BaNi₂As₂ (space group P3̄m1, No. 164) by PBEsol+DMFT => Sommerfeld coefficient γ 8.670 mJ/(mol K²)
Cr₃Mn (space group Immm, No. 71) by r2SCAN => E_hull 41 meV per atom, cohesion energy 3.38 eV/atom, DOS(E_F) 0.62 per eV per atom, bare linear specific-heat coefficient γ_b 5.88 mJ/(mol K²), density 6.43 g/cm3
LiMnHfSe₄ (space group Imma, No. 74) by r²SCAN, harmonic, at constant volume => harmonic vibrational heat capacity at 298 K calculated with r2SCAN 163.8 J/(mol K)
WMo₂Fe (space group Cmm2, No. 35) by r2SCAN => E_hull 100 meV per atom, cohesion energy 5.88 eV/atom, DOS(E_F) 0.53 per eV per atom, bare linear specific-heat coefficient γ_b 5.00 mJ/(mol K²), density 12.09 g/cm3, E_form (SOC) 0.101 eV/atom
NbPdAl (space group Cmcm) by r2SCAN => E_hull 52 meV per atom, cohesion energy 5.28 eV/atom, DOS(E_F) 0.55 per eV per atom, bare linear specific-heat coefficient γ_b 3.93 mJ/(mol K²), density 8.05 g/cm3
La₃SnN (space group Pm3̄m, No. 221) by r²SCAN+rVV10 => E_hull 0.0 meV per atom, cohesion energy 5.38 eV/atom, DOS(E_F) 0.62 per eV per atom, bare linear specific-heat coefficient γ_b 7.30 mJ/(mol K²), density 6.92 g/cm3, E_form (SOC) -1.187 eV/atom
V₂Te₃Se (space group Pm, No. 6) by r²SCAN+rVV10 => E_hull 80 meV per atom, cohesion energy 3.92 eV/atom, DOS(E_F) 0.44 per eV per atom, bare linear specific-heat coefficient γ_b 6.24 mJ/(mol K²), density 6.39 g/cm3, E_form (SOC) -0.569 eV/atom
Zr₄CoBi₂ (space group I4/mcm, No. 140) by r2SCAN => E_hull 11 meV per atom, cohesion energy 5.00 eV/atom, DOS(E_F) 0.46 per eV per atom, bare linear specific-heat coefficient γ_b 7.63 mJ/(mol K²), density 8.64 g/cm3, E_form (SOC) -0.395 eV/atom
CaHfPd₂ (space group P4/mmm, No. 123) by r2SCAN => E_hull 0.0 meV per atom, cohesion energy 4.87 eV/atom, DOS(E_F) 0.57 per eV per atom, bare linear specific-heat coefficient γ_b 5.32 mJ/(mol K²), density 8.85 g/cm3, E_form (SOC) -0.706 eV/atom
SrAu₄S₃ (space group P2₁/m, No. 11) by PET-MAD, harmonic, on a structure that the potential relaxed and DFT didn't => first phononic band gap edge ratio from a machine-learned interatomic potential (upper/lower, 1 when there is no gap) 1.34, zero-point energy from a machine-learned potential 28.0 meV per atom, MLIP vibrational entropy S_vib at 298 K 352.8 J/(mol K)
Au₃In alloyed with Cu at 4 of 18 Au positions and Sn at 1 of 6 In positions by r2SCAN => volume change vs. the unreacted elements -5.72 %, formation energy -0.111 eV/atom, energy above the convex hull of competing phases 0.038 eV/atom
Al₂S₂Se (space group Imm2, No. 44) by PBEsol => min. optical phonon freq. at Γ (imag. as negative) 51.20 1/cm, linear CTE α_avg (300 K) 7.995 ppm/°C, macroscopic Grüneisen parameter at 300 K 0.485, heat capacity at constant pressure (300 K) 108.00 J/(mol K), third-law entropy at 298.15 K 134.85 J/(mol K)
Ta₅Mo₂ (space group R3̄m, No. 166) by PBEsol+DMFT => Sommerfeld coefficient γ 16.541 mJ/(mol K²)
In₆Sn (space group R3̄, No. 148) by r2SCAN => cohesion energy 2.50 eV/atom, DOS(E_F) 0.43 per eV per atom, bare linear specific-heat coefficient γ_b 7.07 mJ/(mol K²), density 7.12 g/cm3, E_form (SOC) 0.020 eV/atom
a-(SiO₂)₀.₆₇₅(B₂O₃)₀.₂₃₈(Y₂O₃)₀.₀₈₆ by r²SCAN+rVV10 (remark: a learned potential made the glass) => vibrational entropy at 300 K 1.80 k_B per atom, phonon zero-point energy 107 meV per atom
Sr3Lu4O9 (space group R3) by r²SCAN, harmonic => ratio of upper to lower edge energy of the lowest-energy phonon gap with the r2SCAN meta-GGA (taken as 1 if gapless) 1.04, E_ZPE (r2SCAN) 50.9 meV per atom, S_vib(298 K, r2SCAN) 406 J/(mol K)
a-(HfO₂)₀.₅₉₁(ZrO₂)₀.₂₇₃(Ta₂O₅)₀.₀₈₅(Al₂O₃)₀.₀₅₁ by r²SCAN+rVV10 (remark: a learned potential made the glass) => vibrational entropy at 300 K 2.33 k_B per atom, phonon zero-point energy 70.0 meV per atom
Sc₂HfIr₉ (space group P4/mmm, No. 123) by r2SCAN => E_hull 11 meV per atom, cohesion energy 7.26 eV/atom, DOS(E_F) 1.04 per eV per atom, bare linear specific-heat coefficient γ_b 29.3 mJ/(mol K²), density 18.27 g/cm3, E_form (SOC) -0.710 eV/atom
Ba₂ScHfO₆ (space group Fm3̄m, No. 225) by r2SCAN => min. optical phonon freq. at Γ (imag. as negative) 95.93 1/cm, linear CTE α_avg (300 K) 7.265 ppm/°C, macroscopic Grüneisen parameter at 300 K 1.306, heat capacity at constant pressure (300 K) 217.1 J/(mol K), third-law entropy at 298.15 K 261.2 J/(mol K)
Zr₃NiPt₂Ga₂Al (space group Amm2, No. 38) by r2SCAN => E_hull 9 meV per atom, cohesion energy 5.67 eV/atom, DOS(E_F) 0.22 per eV per atom, bare linear specific-heat coefficient γ_b 4.68 mJ/(mol K²), density 9.65 g/cm3, E_form (SOC) -0.962 eV/atom
SrTaS₃ (space group Pnma, No. 62) by r2SCAN => E_hull 104 meV per atom, cohesion energy 5.36 eV/atom, DOS(E_F) 0.19 per eV per atom, bare linear specific-heat coefficient γ_b 2.20 mJ/(mol K²), density 5.70 g/cm3, E_form (SOC) -1.633 eV/atom
Co2NiGa3 (space group P4/mmm) by PBEsol+DMFT => Sommerfeld coefficient γ 10.242 mJ/(mol K²)
Ti₁₀Ga₃Sb₃ (space group P6̄2m, No. 189) by r2SCAN => E_hull 48 meV per atom, cohesion energy 4.48 eV/atom, DOS(E_F) 0.61 per eV per atom, bare linear specific-heat coefficient γ_b 23.0 mJ/(mol K²), density 6.23 g/cm3, E_form (SOC) -0.541 eV/atom
Mg2Pt9Zn (space group P4/mmm) by r2SCAN => E_hull 0.0 meV per atom, cohesion energy 5.21 eV/atom, DOS(E_F) 0.92 per eV per atom, bare linear specific-heat coefficient γ_b 26.0 mJ/(mol K²), density 17.21 g/cm3, E_form (SOC) -0.510 eV/atom
LaZnSn (space group P6₃/mmc, No. 194) by r2SCAN => electronic contribution to the heat capacity 0.3 J/(mol K)
ScAlSe₃ (space group Pnma, No. 62) by r²SCAN+rVV10 => lattice vibrational entropy at 50 K 18.5 J/(mol K), lattice vibrational entropy at 100 K 55.5 J/(mol K), lattice vibrational entropy at 200 K 117.5 J/(mol K), lattice vibrational entropy at 298 K 161.5 J/(mol K), lattice vibrational entropy at 600 K 244.5 J/(mol K), lattice vibrational entropy at 1000 K 307.0 J/(mol K)
Ba₄Co (space group Pm3̄m, No. 221) by PBEsol+DMFT => Sommerfeld coefficient γ 28.195 mJ/(mol K²)
TiRuRhAl (space group F4̄3m, No. 216) by PBEsol => min. optical phonon freq. at Γ (imag. as negative) 236.7 1/cm, linear CTE α_avg (300 K) 6.959 ppm/°C, macroscopic Grüneisen parameter at 300 K 1.754, heat capacity at constant pressure (300 K) 90.28 J/(mol K), third-law entropy at 298.15 K 98.24 J/(mol K)
rhombohedral LaAlO3 (space group R-3c) by r2SCAN => volume V at T = 300 K 11.04 Å^3/atom, theoretical density at a temperature of 300 K 6.44 g/cm3, B_static 200 GPa, modulus of hydrostatic compression at a temperature of 0 K 195 GPa, modulus of hydrostatic compression at a temperature of 300 K 192 GPa, constant-pressure heat capacity at 300 K 95.5 J/(mol K) [experimental value: volume 10.85 Å³/atom (diffraction), density 6.51 g/cm³ (rhombohedral perovskite), bulk modulus 177 GPa (rhombohedral perovskite, XRD), heat capacity 185.29 J/(mol K) for La2Al2O6 (298 K)]
Mg₄RhAg₂ (space group R3̄m, No. 166) by r2SCAN => E_hull 62 meV per atom, cohesion energy 2.82 eV/atom, DOS(E_F) 0.40 per eV per atom, bare linear specific-heat coefficient γ_b 6.58 mJ/(mol K²), density 5.26 g/cm3
Mn₃P (space group Cmcm, No. 63), -2.4% [010] uniaxial strain by PBEsol+DMFT => Sommerfeld coefficient γ 50.00 mJ/(mol K²) [experimental value: unstrained Mn3P (I-4): Sommerfeld coefficient 104 mJ/(mol K²)]
Cu₂HgSnTe₂S₂ (space group Fmm2, No. 42) by r²SCAN+rVV10 => E_hull 78 meV per atom, cohesion energy 3.18 eV/atom, DOS(E_F) 0.04 per eV per atom, bare linear specific-heat coefficient γ_b 0.72 mJ/(mol K²), density 6.31 g/cm3, E_form (SOC) -0.231 eV/atom